First-principles data

[r2SCAN] MgHf4SnC2 in No. 187: wavelength of the dip in R(λ) = 750 nm, reflectivity at the dip wavelength = 50 %
[r2SCAN] CuInMo2O8 in No. 15: average on-site harmonic force constant for copper = 79 N/m, average on-site harmonic force constant for indium = 232 N/m, average on-site harmonic force constant for molybdenum = 632 N/m, average on-site harmonic force constant for oxygen = 225 N/m
[HSE06] GaN, tin-for-gallium substitution adjacent to a beryllium-for-gallium substitution (SnGa–BeGa) (remark: shallow levels aren't counted): only stable defect charge = 0 e
[r2SCAN] CrMnFe14 in No. 65: N_3d(E_F) of Cr in states/(eV·Cr atom) = 0.41, N_3d(E_F) of Mn in states/(eV·Mn atom) = 0.72, N_3d(E_F) of Fe in states/(eV·Fe atom) = 0.60
[EV93] Ca2AgO6I in R3: calculated maximum gap around the Fermi energy = 1.699 eV, calculated highest occupied to lowest unoccupied eigenvalue gap = 1.696 eV
[PET-MAD-S 1.6 (machine-learned potential)] Ba2N in No. 129: minimum optical phonon frequency ω_min at the Γ point (imaginary modes negative) = 36.02 cm⁻¹
[r2SCAN] Ca4Mg3H14 in No. 189, neutral hydrogen vacancy (VH) (12-fold site), 63-atom supercell, referenced to the pure elements (remark: doubtful: it includes the strain energy of another functional's geometry): defect formation enthalpy ΔH_f = 1.4 eV
[PBEsol] β-TeO3: cell volume per atom = 12 A^3/atom [experiment: volume = 11.27 Å³/atom (diffraction)]